Calculated properties

When Sc<sub>3</sub>Cu<sub>2</sub>Zn<sub>3</sub> (P-62m) is calculated with r2SCAN meta-GGA, the formation energy per atom is -0.29 eV atom⁻¹.
We ran PET-OMat-S (machine-learned potential) on VNbC<sub>2</sub> (R-3m) and found that its formation energy per atom is -0.45 eV atom⁻¹.
When ZnSnP<sub>2</sub>O<sub>7</sub> (P-1) is calculated with r2SCAN meta-GGA, the formation energy per atom is -2.07 eV atom⁻¹.
We ran HSE06 hybrid DFT on NiAuCu<sub>2</sub> (R3m) (remark: doubtful) and found that its formation energy per atom is 0.06 eV atom⁻¹.
When Au<sub>3</sub>Ag<sub>2</sub>CuIn<sub>2</sub> (Cm) is calculated with r2SCAN meta-GGA, the formation energy per atom is 0.03 eV atom⁻¹.
When V<sub>2</sub>CoNiSi<sub>2</sub> (P-4m2) is calculated with AM05 (remark: doubtful: it includes the strain energy of another functional's geometry), the formation energy per atom is -0.47 eV atom⁻¹.
We ran r2SCAN meta-GGA on Mg<sub>2</sub>Pd<sub>7</sub>Sb<sub>2</sub> (Imm2) and found that its formation energy per atom is -0.50 eV atom⁻¹.
We ran DFT-LDA on 2H-TaS<sub>2</sub> (P6<sub>3</sub>/mmc) (remark: doubtful: it includes the strain energy of another functional's geometry) and found that its formation energy per atom is -1.23 eV atom⁻¹. Experiment gives it a formation enthalpy of -1.223 eV/atom (powder, Kubaschewski's thermochemical tables).
When RbNaTl<sub>2</sub>Si<sub>2</sub> (P4mm) is calculated with PET-OMat-S (machine-learned potential), the formation energy per atom is 0.21 eV atom⁻¹.
When MnGe<sub>4</sub>Te<sub>5</sub> (I4) is calculated with r2SCAN meta-GGA (remark: not the ground state), the formation energy per atom is -0.11 eV atom⁻¹.
We ran r²SCAN+rVV10 on Sr<sub>8</sub>Sb<sub>5</sub>At (I-4) and found that its formation energy per atom is -1.35 eV atom⁻¹.
When RuNiPtAl (F-43m) is calculated with DFT-LDA (remark: doubtful: it includes the strain energy of another functional's geometry), the formation energy per atom is -0.18 eV atom⁻¹.
We ran r2SCAN meta-GGA on Ba<sub>3</sub>Al<sub>5</sub> (P6<sub>3</sub>/mmc) (nonmagnetic calculation) and found that its formation energy per atom is -0.29 eV atom⁻¹.
We ran GGA-PBEsol on Al4P3Bi (I-42m) and found that its formation energy per atom is -0.35 eV atom⁻¹.
We ran r2SCAN meta-GGA on MgGaAlS4 (Imma) and found that its formation energy per atom is -1.20 eV atom⁻¹.
We ran r2SCAN meta-GGA on Na<sub>8</sub>TiO<sub>6</sub> (I-4) and found that its formation energy per atom is -1.84 eV atom⁻¹.